Calculated properties

| Compound | Space group | System | Method | Remark | Result | experiment |
|---|---|---|---|---|---|---|
| wurtzite mercury(II) selenide | - | - | r2SCAN | - | shear modulus 13 GPa; Young's modulus 37 GPa | HgSe (F-43m): shear modulus 14.8 GPa (isotropic average of measured elastic constants) |
| delafossite LaCuO2 | R-3m | interstitial H | DD-RSH-CAM | further charges may be stable | transition level above valence band (+1/-1) 3.02 eV; transition level below conduction band (+1/-1) 1.75 eV | - |
| CaAuIn5 | P4/mmm | - | r2SCAN | - | electrons per atom (filled shells, Au 5d) 9.5; band centre from the Fermi level (filled shells, Au 5d) -5.48 eV; electrons per atom (filled shells, In 5s) 1.3; band centre from the Fermi level (filled shells, In 5s) -5.40 eV; electrons per atom (filled shells, In 5p) 2.1; band centre from the Fermi level (filled shells, In 5p) -3.28 eV | - |
| Fe3AlSi2 | P4/mmm | - | r2SCAN | - | shear modulus 154 GPa; Young's modulus 383 GPa; Poisson ratio 0.24; density 6.58 g/cm³; hydrostatic bulk modulus 247 GPa; universal anisotropy index 0.01 | - |
| PtSi3P2 | P1 | - | HSE06 with spin-orbit coupling | - | calculated band gap 1.00 eV | - |
| Si0.61Ta0.39Ox glass | - | - | a learned potential | - | density 4.034 g/cm³; number density 63.19 atoms/nm³; mean coordination of the cations 4.485 | - |
| MgZrAg2 | P4/mmm | - | r2SCAN | - | formation energy -0.11 eV/atom | - |
| L12 CrPt3 | Pm-3m | - | r2SCAN | - | shear modulus 90.1 GPa; Young's modulus 240 GPa; Poisson ratio 0.33; density 17.8 g/cm³; hydrostatic bulk modulus 237 GPa; universal anisotropy index 0.18 | - |
| silicon aluminum oxynitride glass (Si0.88Al0.12O1.435N0.337) | - | - | a learned potential | - | density 2.460 g/cm³; number density 73.801 atoms/nm³; mean coordination of the cations 4.003 | - |
| Ge(PO4)F | Pnma | - | r2SCAN | - | highest polar longitudinal frequency 1224 cm-1 | - |
| Fr2SeS2 | Cmc21 | - | HSE06 | doubtful: it includes the strain energy of another functional's geometry | energy of mixing from Fr2Se3 and Fr2S3 in the Cmc21 structure 8.127 meV/atom | - |
| AlSiTe | R-3m | Al 2p core level, reference: aluminium, in space group 225 | r2SCAN | - | binding energy from the valence band top 73.47 eV; binding energy shift 0.77 eV; initial state part of the shift 0.17 eV; screening part of the shift 0.60 eV | - |